Simulation summary

## Ag2GaBS4 (I-4), S antisite on the Ga site
r2SCAN with HSE06 band edges results
zero-phonon line (ZPL) for electron capture at q = 0: 1.80 eV
structural relaxation energy after a defect of charge 0 captures an electron: 0.23 eV
avg. phonon energy (e⁻ capture at q = 0): 36 meV
classical NMP barrier (e⁻ capture, initial charge state 0): 2.65 eV
vertical emission energy for radiative electron capture by the 0 state: 1.57 eV
PL band width W(300 K) for electron capture by the 0 state: 0.28 eV

## InRh5S8 (F-43m), calculated at 600 K
r2SCAN meta-GGA results
phonon thermal conductivity (κph): 2.1 W/mK
lattice contribution to thermal conductivity in the isotopically pure limit: 2.1 W/mK
κL at 100 nm grain size: 1.7 W/mK
lattice thermal diffusivity: 0.94 mm²/s
volumetric specific heat at constant volume: 2.22 MJ/(m³ K)
heat-capacity-weighted anharmonic phonon linewidth as a percentage of frequency: 2.2

## gallium nitride–Al0.9Y0.1O1.5 interface
r2SCAN meta-GGA results
remark: a learned potential made the glass
insulator density: 3.18 g cm⁻³
electronic dielectric constant of the gate insulator: 2.76

## Sr2NiRhGa4 (Amm2)
r2SCAN meta-GGA results
ε2^inter(3 eV): 7.8
ε2^inter(5 eV): 5.3

## CsMg4SbBi2 (P4/mmm)
DFT (PBEsol) results
remark: doubtful
CBM effective mass: 0.22 m₀

## NH4Ni(HCO2)Cl2 (C2/c)
r2SCAN+U+rVV10 results
μ0M: 0.17 T

## La2ScAlO6 (P21/c), Al on Sc's site
r2SCAN with HSE06 band edges results
PL band width W(300 K) for electron capture by the +1 state: 0.60 eV

## TiW2 (P-3m1)
r2SCAN meta-GGA results
mean atoms-in-molecules (AIM) basin volume for Ti: 9.9 Å^3
mean atoms-in-molecules (AIM) basin volume for W: 18.9 Å^3

## glassy Ti0.4Al0.36La0.24O1.7
r2SCAN+rVV10 results
remark: a learned potential made the glass
mass density: 4.416 g cm⁻³
modulus of elasticity in tension: 112 GPa
average cation coordination number: 5.67
average bond length: 2.089 Å
E_form: -3.43 eV atom⁻¹

## cubic neodymium monoselenide (100)/zircon-type tantalum borate (110) stack
r2SCAN+rVV10 results
minimum interfacial distance: 2.27 Å
interface dipole potential step ΔV: -1.87 eV

## RbTlS4 (P1)
r2SCAN+rVV10 results
barycentre of the filled part of the S 3p band referenced to the valence band edge Ev: -3.10 eV

## L12 FePd3
LAK results
magnetization M: 1.1 μB per atom
experiment: saturation moment per atom = 1.09 μB (experimental moment per formula unit)

## Ti2TaSe6 (P-31m)
r2SCAN+rVV10 results
energy cost of exfoliation per unit area (ΔE_exf): 22.6 meV/Å²
layer exfoliation energy (ΔE_exf): 81 meV atom⁻¹
N(EF) of the monolayer: 0.42 per eV per atom
work function W of the 2D sheet: 5.17 eV
layer thickness between outermost atomic planes: 3.12 Å

## Sm2UO6 (Immm)
r2SCAN shifted to the HSE06 gap results
refractive index na at 589 nm: 2.38
index of refraction along b at a wavelength of 589 nm: 2.35
real part of the refractive index for E ∥ c at 589 nm: 2.39

## Na5CuF8 (Cmmm)
r2SCAN shifted to the HSE06 gap results
refractive index na at 589 nm: 1.42
index of refraction along b at a wavelength of 589 nm: 1.42
real part of the refractive index for E ∥ c at 589 nm: 1.44

## In0.3125Ga0.6875P/In0.0625Ga0.9375As on GaAs(001)
HSE06 with spin–orbit coupling results
conduction band discontinuity ΔEc (positive if higher in the second layer): -0.342 eV
valence band discontinuity ΔEv (positive if higher in the first layer): -0.427 eV
calculated band gap of the first layer: 1.960 eV
calculated band gap of the second layer: 1.191 eV

## Y2GeO4(CO3) (P-1), electrons
r2SCAN with spin–orbit coupling results
absolute Seebeck coefficient S(T = 900 K) at doping level N = 1e+18 cm⁻³: -615 μV K⁻¹
absolute Seebeck coefficient S(T = 900 K) at doping level N = 1e+19 cm⁻³: -418 μV K⁻¹
absolute Seebeck coefficient S(T = 900 K) at doping level N = 1e+20 cm⁻³: -232 μV K⁻¹
absolute Seebeck coefficient S(T = 900 K) at doping level N = 1e+21 cm⁻³: -99 μV K⁻¹

## V6Mo5Sb (Immm)
r2SCAN meta-GGA results
rigidity modulus: 81.3 GPa
modulus of elasticity in tension: 217 GPa
Poisson coefficient: 0.34
ρ: 8.54 g cm⁻³
bulk modulus B: 222 GPa
universal anisotropy index (5G_V/GR + KV/KR − 6): 0.23

## Sr2RhSb2 (C2/m)
r2SCAN+rVV10 results
bare Drude plasma energy: 2.89 eV
minimum Drude plasma frequency over polarization directions: 1.99 eV
lowest plasmon energy ħω_pl: 12.81 eV
αs (opaque sample): 55 %
T_vis of a 10 nm film: 44 %
energy width ΔE of the hyperbolic window: 0.00 eV

## Cu3Au-type VIr3, Pd substituting for vanadium, 1 out of 8
DFT-LDA results
mean density of states in a window of roughly ±0.4 eV centred on EF: 0.762 states/eV per atom

## BaNbSbO6 (P-31c), interstitial H, growth conditions giving the lowest defect formation energy
r2SCAN with HSE06 band edges results
remark: further charges may be stable
defect formation energy at mid-gap: -0.43 eV

## rock-salt nickel oxide
r2SCAN+rVV10 results
rigidity modulus: 103 GPa
modulus of elasticity in tension: 267 GPa
experiment: shear modulus = 90.77 GPa (single crystal, 298 K), Young's modulus = 231.9 GPa (single crystal, 298 K)

## ordered Ni3In0.5Al0.5 (P4/mmm)
r2SCAN meta-GGA results
NN Ni–Al separation: 2.48 Å
smallest nickel–nickel separation d_min: 2.48 Å
NN Ni–In separation: 2.56 Å

## Cu3Al (Immm)
r2SCAN meta-GGA results
NN Cu–Al separation: 2.55 Å
smallest copper–copper separation d_min: 2.55 Å

## Ca2PtGe (P21/m)
r2SCAN meta-GGA results
principal EFG component Vzz at the Ge site: 3.12 ×10²¹ V/m²
magnitude of the Ge quadrupole coupling constant: 14.8 MHz
highest Ge NQR frequency: 2.36 MHz

## NiAlS2 (I212121)
r2SCAN+U and HSE06 results
remark: signs depend on the cell's orientation
piezoelectric coefficient e34: 0.03 C/m2
piezoelectric coefficient e36: 0.01 C/m2

## K2NpSnO6 (Fm-3m)
r2SCAN meta-GGA results
energy above the convex hull: 16 meV atom⁻¹
atomization energy per atom: 5.09 eV atom⁻¹
ρ: 6.24 g cm⁻³
spin-orbit-corrected formation energy per atom: -2.476 eV atom⁻¹

## La2Ag2O2TeSe (P4mm), F substituting for Se
r2SCAN with HSE06 band edges results
PL band width W(300 K) for electron capture by the 0 state: 0.36 eV

## BaCo2(PO4)2·H2O (C2)
r2SCAN+U results
Néel temperature TN: 7.1 K
TMF: 25 K
TCW: -31 K
spin wave (SW) bandwidth WSW: 4.7 meV
max. magnon speed: 1.7 km/s
minimum spin-wave velocity: 0.25 km/s

## CuAu-ordered Ga0.5Al0.5N
r2SCAN meta-GGA results
CBM effective mass: 0.27 m₀

## Sr2Al7 (P-3m1)
r2SCAN meta-GGA results
single-crystal elastic constant C11: 103 GPa
single-crystal elastic constant C12: 27.9 GPa
single-crystal elastic constant C13: 31.5 GPa
single-crystal elastic constant C33: 126 GPa
single-crystal elastic constant C44: 36.7 GPa
single-crystal elastic constant C14: 2.3 GPa

## orthorhombic TiNiSi (Pnma), single arsenic impurity atom
r2SCAN meta-GGA results
remark: it replaces Si
solution enthalpy at the solid solubility limit: -0.11 eV
ΔV: 1.9 Å³ per solute atom